CsF$_6$TiTl in P312, trigonal; B3PW91; theoretical direct band gap 5.633 eV
Ca$_5$O$_6$V in C2/m, monoclinic; DFT-HSE06; maximum absolute site-projected moment within V spheres 2.32 Bohr magnetons
BaPbO2 in P21/c; DFT-r2SCAN; theoretical electronic band gap 2.43 eV
a-AsSe (atomic ratio As:Se = 29:71); r2SCAN+rVV10 (remark: a learned potential made the glass); material density 4.35 g/cc
Pm-3m ScPt3(111) on I4/mcm W5Si3(101); r2SCAN+rVV10; separation work 4.18 J/m^2; shortest distance across the interface 2.39 angstrom; contact potential difference V$_{CPD}$ 0.23 eV
Nb3Cl8 in P-3m1; r2SCAN+rVV10 shifted to the HSE06 gap; theoretical onset–gap separation (E$_{onset}$ − E$_{gap}$) 0.23 eV; direct optical absorption onset E$_{onset}$ at 10 μm⁻¹ 1.59 eV; α$_{dir}$(589 nm) 7.5 per μm; ideal solar cell efficiency for a 0.5 μm thick absorber with direct absorption only 20.4 %
CuGaHf$_2$ in Amm2, orthorhombic; N12; near-Fermi-level density of states (DOS, window half-width ≈ 0.2 eV) 0.876 states/eV per atom; mean magnitude of the group velocity on the Fermi surface 3.425 10⁵ m/s
PbC10N2H8Br2 in C2/m, holes; HSE06 + spin-orbit coupling; maximum PF/τ at 600 K 14 ×10¹⁰ W/(m K² s); maximum PF/τ at 900 K 13 ×10¹⁰ W/(m K² s)
AsAuO$_4$ in C2/c, monoclinic; DFT-r2SCAN; distance to the convex hull 0.0 meV atom⁻¹; atomisation energy per atom 3.75 eV per atom; D$_{calc}$ 6.06 g/cc; E$_{form}$ (SOC) -0.825 eV per atom
As$_2$Ga$_3$InP$_2$ in R3m, rhombohedral, applied [0001]–[1$\bar{1}$00] shear of +1.12%; DFT-r2SCAN; lowest optical-branch frequency at the BZ center (negative for an imaginary mode) 44.19 cm⁻¹
GeO2 in P1; DFT-r2SCAN; distance to the convex hull 132 meV atom⁻¹; atomisation energy per atom 4.87 eV per atom; D$_{calc}$ 3.51 g/cc; vs experiment: GeO2 (amorphous): density 3.629 g/cm³; GeO2 (phase not stated): cohesive energy 340.9 kcal/mol, or 4.928 eV per atom
ferroelectric orthorhombic hafnia, Sc–Y complex (ScHf–YHf); DFT-HSE06; metastable (-2/-1) thermodynamic transition level above the valence band edge 0.94 eV; metastable (-2/-1) thermodynamic transition level below the conduction band edge 5.15 eV
Ga$_2$SSb$_2$Se$_5$ in Cm, monoclinic; r2SCAN+D3(BJ); volume per atom 24.3 Å3/atom
tetragonal ordered ZnGe0.5Si0.5As2 in I-4, no. 82, electrons; HSE06 + spin-orbit coupling; Seebeck coefficient at 300 K and a carrier concentration of 1e+18 cm⁻³ -351 μV/K; Seebeck coefficient at 300 K and a carrier concentration of 1e+19 cm⁻³ -171 μV/K; Seebeck coefficient at 300 K and a carrier concentration of 1e+20 cm⁻³ -73 μV/K; Seebeck coefficient at 300 K and a carrier concentration of 1e+21 cm⁻³ -37 μV/K
Ni2AlO2(BO3) in Pbam; r2SCAN+U (remark: without LO-TO splitting); highest optical phonon frequency at Γ 1394 cm⁻¹
CaO$_{10}$V$_4$ in Pmm2, orthorhombic; r2SCAN+U; total magnetic moment per atom 0.00 μB/atom
Al$_2$Nb in Cmcm, orthorhombic; DFT-r2SCAN; unscreened free-carrier plasma energy ħω_p 4.13 eV; minimum Drude plasma frequency over polarization directions 3.32 eV; lowest bulk plasmon energy 17.75 eV; solar energy absorption of an opaque layer 47 %; T$_{lum}$ (film thickness 10 nm) 24 %; spectral width of the hyperbolic regime 0.00 eV
CuGa in P6/mmm, hexagonal; DFT-r2SCAN; reflectivity for light of wavelength 450 nm 71 %; reflectivity for light of wavelength 550 nm 69 %; reflectivity for light of wavelength 633 nm 68 %; reflectivity for light of wavelength 650 nm 68 %
tetragonal double perovskite barium yttrium tantalate, F incorporated on the O sublattice (FO), 8h site at (0.24, 0.29, 0); DFT-HSE06 (remark: further charges may be stable); (0/+1) thermodynamic transition level above the valence band edge 5.06 eV; donor ionization energy (0/+1) 0.00 eV
ludlamite Fe$_3$(PO$_4$)$_2$·4H$_2$O; r2SCAN+U; C$_{44}$ 35.6 GPa; C$_{55}$ 30.4 GPa; C$_{66}$ 37.4 GPa; C$_{15}$ -11.8 GPa; C$_{25}$ -10.2 GPa; C$_{35}$ -19.4 GPa
antimony triiodide in C2/m, monoclinic; rVV10; volume per atom 41.8 Å3/atom; vs experiment: SbI3 (R-3): volume 42.20 Å³/atom (diffraction)
Nb3WTe6Se2 in Imm2; r2SCAN+rVV10; average partial charge on niobium by Bader partitioning 1.21 e; average partial charge on tungsten by Bader partitioning 1.03 e; average partial charge on tellurium by Bader partitioning -0.54 e; average partial charge on selenium by Bader partitioning -0.71 e
LaO$_4$Pd$_2$ in I4$_1$/a, tetragonal, (211) surface, terminated by Pd over O; DFT-r2SCAN; electron work function 4.41 eV
CeNi$_2$Sn$_2$ in I4/mmm, tetragonal; DFT-HSE06; theoretical electronic band gap 0.00 eV; vs experiment: CeNi2Sn2 (CaBe2Ge2 type, P4/nmm): band gap 0 eV (a metal, no gap)
PtSr in Pnma, orthorhombic; DFT-r2SCAN; average partial charge on strontium by Bader partitioning 1.36 e; average partial charge on platinum by Bader partitioning -1.36 e
RhTa$_6$Ti in Amm2, orthorhombic; DFT-r2SCAN; G-modulus 72.7 GPa; E-modulus 195 GPa; Poisson's coefficient ν 0.34; D$_{calc}$ 14.9 g/cc; bulk modulus B 202 GPa; A^U 0.07
Y3Ru2Tl in P4/mmm; DFT-r2SCAN; zz component of the Ru electric-field-gradient tensor in its principal axis system 2.57 ×10²¹ V/m²; quadrupole asymmetry parameter for ruthenium 0.00; absolute value of the nuclear quadrupole coupling constant of ruthenium 28.6 MHz; position of the highest-frequency peak in the ruthenium NQR spectrum 8.59 MHz; zz component of the Tl electric-field-gradient tensor in its principal axis system -10.9 ×10²¹ V/m²; quadrupole asymmetry parameter for thallium 0.00
ZrF$_4$·3H$_2$O in P2$_1$/c, monoclinic; r2SCAN+rVV10; electron m* (∥ a) 3.1 m₀
Ba$_2$CuO$_3$ in Immm, orthorhombic; HSE03; lowest optical-branch frequency at the BZ center (negative for an imaginary mode) 88.11 cm⁻¹
SiO$_2$ (100) (I$\bar{4}$2d)/SrV$_2$O$_6$ (001) junction; r2SCAN+rVV10; shortest distance across the interface 1.65 angstrom
FeNb$_2$PdSn$_2$ in I$\bar{4}$2d, tetragonal; DFT-r2SCAN (remark: signs depend on the cell's orientation); SHG coefficient d$_{14}$ -228 pm/V
CoCsLaO$_4$ in P2$_1$/m, monoclinic; r2SCAN+U; m$_h$* (11° from a*) 41 m₀; m*$_h$,b 43 m₀